| crystal | space group | case | lab value | theory | result |
|---|---|---|---|---|---|
| YZnAsO | P4/nmm, tetragonal | carriers: electrons | - | HSE06 with spin-orbit coupling where it matters | electron effective mass 0.45 m0 |
| CdAu2F8 | I4/m, tetragonal | - | - | HSE06 hybrid DFT | calculated E_gap 3.25 eV |
| CsMnBr3 | P63/mmc, hexagonal | - | - | r2SCAN+U | magnetization M 0.00 μ_B/atom |
| face-centered cubic Al | - | +1% strain applied along the [001] axis | unstrained Al (Fm-3m): volume = 16.60 Å³/atom (diffraction) | vdW-DF | mean atomic volume 17.2 Å^3/atom |